Ba₃La₂YTe₆ [C2/m] / r2SCAN+rVV10 / B0 46 GPa
BaY₃Si₄ [Pmmn] / r²SCAN / B0 42 GPa
Sr2IrO5 [Pnma] / r²SCAN / B0 100 GPa
ordered Al₀.₂₅In₀.₇₅O [Amm2] / HISS / B0 111 GPa
Y₅ScP₆ [C2/m] / r²SCAN / B0 91 GPa
NbMnSb [F-43m] / r²SCAN / B0 110 GPa
YPtAl [P6̄m2] / r²SCAN / B0 104 GPa
A-type Y₂O₃ [P3̄m1] / r²SCAN / B0 152 GPa; vs expt.: Y2O3 (Ia-3): bulk modulus 148.9 GPa (polycrystal, 99.7% dense, ultrasonic)
Eu4CdSTe4 [R3m] / PET-OMat-S (machine-learned potential) / B0 38 GPa
Sc₆GeSb₂Se₃ [C2/m] / r²SCAN / B0 76 GPa
GaTe [R-3m] / rVV10 (remark: doubtful: it relaxed to a cell whose proportions differ from the given one's by over 8%) / B0 27 GPa; vs expt.: GaTe (C2/m): bulk modulus 30 GPa (lattice constants under pressure)
Bi₆NbO₁₂ [R3̄] / r²SCAN / B0 76 GPa
Ba₅Ta₄O₁₄ [Cmmm] / r²SCAN / B0 144 GPa
NaGaSi [P6₃/mmc] / PBEsol / B0 39 GPa
CaW₂O₆ [P1] / r2SCAN+U / B0 163 GPa
Zr3Ni4Sn3 [I-4m2] / r²SCAN / B0 140 GPa
inverse perovskite Yb₃SnO / r²SCAN / B0 70 GPa
Zr₂TiNi₂Pd₂As₄ [Pm] / r²SCAN / B0 141 GPa
Ta₄W₃ [Cm] / EAM (force field) / B0 234 GPa
ScHfP₂ [I4₁/amd] / r²SCAN / B0 127 GPa
RbNaMgSb [P4/nmm] / r²SCAN / B0 17 GPa
NiRh5Pt4 [P4/mmm] / r²SCAN / B0 256 GPa
Zn₂FeRh₃O₈ [R3̄m] / r2SCAN+U / B0 196 GPa
Ba₂CaPt₇B₂ [R3̄m] / r²SCAN / B0 131 GPa
Sr2Sc2O5 [C2/m] / PBEsol / B0 86 GPa
Fr2NaInBr6 [Fm-3m] / r2SCAN+rVV10 / B0 22 GPa
HfNb₃Ru₂Zn₂ [I4mm] / HSE06 / B0 173 GPa
CuP₄O₁₁ [P1̄] / r²SCAN / B0 34 GPa
Ag2ZnBr2I2 [P1] / HSE06 / B0 13 GPa
LiNbOsSi [F4̄3m] / N12 / B0 218 GPa
MgW₂MoN₆ [R3m] / r²SCAN / B0 319 GPa
LaRhAl₄Si₂ [P4/mmm] / r²SCAN / B0 106 GPa